Computed values

ZrSiN2O (Cc) by r²SCAN -> lowest zone-centre optic mode frequency (negative when imaginary) 123.8 cm⁻¹, average linear CTE at 300 K -0.864 ppm/K, Grüneisen parameter at 300 K -0.185, isobaric heat capacity at 300 K 81.70 J/(mol K), entropy at 298.15 K 76.70 J/(mol K)
Fe₃MgSn₂ (P6/mmm) by PBEsol+DMFT -> Sommerfeld coefficient 153.12 mJ/(mol K²)
Rh₃Ni (Pm3̄m), (111) facet, film thickness 10.7 Å by PBEsol+DMFT -> Sommerfeld coefficient 39.584 mJ/(mol K²)
CaScB₁₂ (P4/mmm) by r²SCAN -> E above hull 70 meV atom⁻¹, cohesive energy 6.11 eV atom⁻¹, DOS at EF 0.10 per eV per atom, γ_band 3.2 mJ/(mol K²), density ρ 2.60 g/cm^3
Sc₂NbB₆ (P6/mmm) by PBEsol+DMFT -> Sommerfeld coefficient 4.095 mJ/(mol K²)
Ba₃Mg₂Cu₂P₄ (P3̄m1) by r²SCAN -> vibrational entropy at 50 K 42 J/(mol K), vibrational entropy at 100 K 129 J/(mol K), vibrational entropy at 200 K 273 J/(mol K), vibrational entropy at 298 K 372 J/(mol K), vibrational entropy at 600 K 557 J/(mol K), vibrational entropy at 1000 K 695 J/(mol K)
MoP (molybdenum phosphide) (I4₁md) by r²SCAN -> superconducting gap Δ 0.51 meV, relative width of the superconducting gap distribution 100 %, London penetration depth λL 54 nm, coherence length 110 nm, electronic specific heat coefficient γ including electron-phonon enhancement 4.7 mJ/(K² mol of formula units), D(EF) including both spins 0.64 per eV per atom [lab value: MoP (P-6m2): Sommerfeld coefficient = 2.38 mJ/(mol K²) (from the heat capacity, on a single crystal)]
Ti4Cr9 (R-3m) by r²SCAN -> E above hull 156 meV atom⁻¹, cohesive energy 3.70 eV atom⁻¹, DOS at EF 0.59 per eV per atom, γ_band 18.2 mJ/(mol K²), density ρ 6.37 g/cm^3
Cu₂MgSiTe₃S (Cm) by r2SCAN+rVV10 -> isochoric molar heat capacity at 50 K 68.8 J/(mol K), isochoric molar heat capacity at 100 K 124.8 J/(mol K), isochoric molar heat capacity at 200 K 170.4 J/(mol K), isochoric molar heat capacity at 298 K 184.8 J/(mol K), isochoric molar heat capacity at 600 K 195.2 J/(mol K), isochoric molar heat capacity at 1000 K 198.4 J/(mol K)
VTi₅C₆ (C2/m) by PBEsol+DMFT -> Sommerfeld coefficient 7.78 mJ/(mol K²)
BaCu₂As₂ (I4/mmm) by r²SCAN -> vibrational entropy at 50 K 33.5 J/(mol K), vibrational entropy at 100 K 86.5 J/(mol K), vibrational entropy at 200 K 161.0 J/(mol K), vibrational entropy at 298 K 208.0 J/(mol K), vibrational entropy at 600 K 294.0 J/(mol K), vibrational entropy at 1000 K 357.0 J/(mol K)
La₄Ni₂Au (Cc) by r²SCAN -> E above hull 37 meV atom⁻¹, cohesive energy 4.45 eV atom⁻¹, DOS at EF 0.86 per eV per atom, γ_band 14.14 mJ/(mol K²), density ρ 7.86 g/cm^3, ΔHf (incl. SOC) -0.397 eV atom⁻¹
La4Co2Pd (I-42d) by r²SCAN -> E above hull 117 meV atom⁻¹, cohesive energy 4.36 eV atom⁻¹, DOS at EF 0.30 per eV per atom, γ_band 4.90 mJ/(mol K²), density ρ 7.38 g/cm^3
Ho₅Co₄Si₁₄ (P2₁/c) by r²SCAN -> E above hull 0.0 meV atom⁻¹, DOS at EF 0.29 per eV per atom, γ_band 15.9 mJ/(mol K²), density ρ 6.59 g/cm^3, net magnetisation without the 4f contribution 1.38 μB per formula unit
Zr2Ru (I4/mmm) by r²SCAN -> E above hull 41 meV atom⁻¹, cohesive energy 6.33 eV atom⁻¹, DOS at EF 0.91 per eV per atom, γ_band 6.42 mJ/(mol K²), density ρ 8.23 g/cm^3
Gd3PuB24 (P4/mmm) by r²SCAN -> E above hull 1 meV atom⁻¹, cohesive energy 6.35 eV atom⁻¹, DOS at EF 0.17 per eV per atom, γ_band 11.5 mJ/(mol K²), density ρ 5.86 g/cm^3, ΔHf (incl. SOC) -0.489 eV atom⁻¹